DFT results

Sc3InN(110) grown on CoPt(100) by r2SCAN+rVV10 => work of separation 4.28 J/m², shortest distance across 2.39 Å, contact potential -1.87 eV
Ca4SnBi4 (P3m1, #156) by r²SCAN => density 6.05 g/cm³, energy above competing phases 32 meV/atom, cohesive energy 3.11 eV/atom, states at Fermi level 0.07 per eV per atom
C22H30CuN4O14S2 (P-1, #2) by HSE => sizes of the largest moments within atomic spheres (Cu) 0.71 μB
SiS0.5Se1.5 (Ibam, #72), configurationally random alloy by HSE => gaps to the conduction edge at other points (near k = (0, 1, 0.17)) 2.91 eV
LaIrSb2 (Cmmm) by r2SCAN+rVV10 => mean interband ε2 from 800 to 2500 nm 18
BaIrIn (P21/c, #14) by r²SCAN => reflectance (450 nm) 40 %, reflectance (550 nm) 43 %, reflectance (633 nm) 46 %, reflectance (650 nm) 47 %
Tl2Hg2PdCl8 (C2/m, #12), positive charge carriers (holes) by HSE06 with spin–orbit coupling => Seebeck coefficient at 300 K (doping 1e+18 per cm³) 618 μV/K, Seebeck coefficient at 300 K (doping 1e+19 per cm³) 419 μV/K, Seebeck coefficient at 300 K (doping 1e+20 per cm³) 219 μV/K, Seebeck coefficient at 300 K (doping 1e+21 per cm³) 37 μV/K
Pd7Cu (Fm-3m, #225) by r²SCAN => log moment slope with log volume 3.92, hydrostatic bulk modulus 180 GPa
CaNb2O6 (C2/m), -0.5% biaxial strain in the (001) plane by GGA-PBEsol => lowest optical phonon at the zone centre (negative if imaginary) 141.2 cm⁻¹, mean electronic relative permittivity 4.292, long-wavelength refractive index (mean over directions) 2.072 [experiment: unstrained CaNb2O6 (Pbcn): refractive index 2.1 (along b, immersion in S-Se melts)]
CsZn4P3 (P4/mmm) by r²SCAN => highest phonon frequency 324 cm-1, mean phonon frequency 162 cm-1, Debye temperature of the mean phonon frequency 311 K, widest phonon gap 0 cm-1, zero point energy 30.1 meV/atom, isochoric specific heat at 298 K 0.383 J/(g K)
TiMo2CrC4 (Pmm2, #25) by r²SCAN => density of states within about 0.4 eV of the Fermi level 0.459 states/eV per atom, spin polarisation near the Fermi level -3.87 %, largest spin moment on one atom 0.355 μB
Sr4GeTe2 (I-42d, #122) by r2SCAN+rVV10 => density 4.73 g/cm³, energy above competing phases 39 meV/atom, cohesive energy 3.81 eV/atom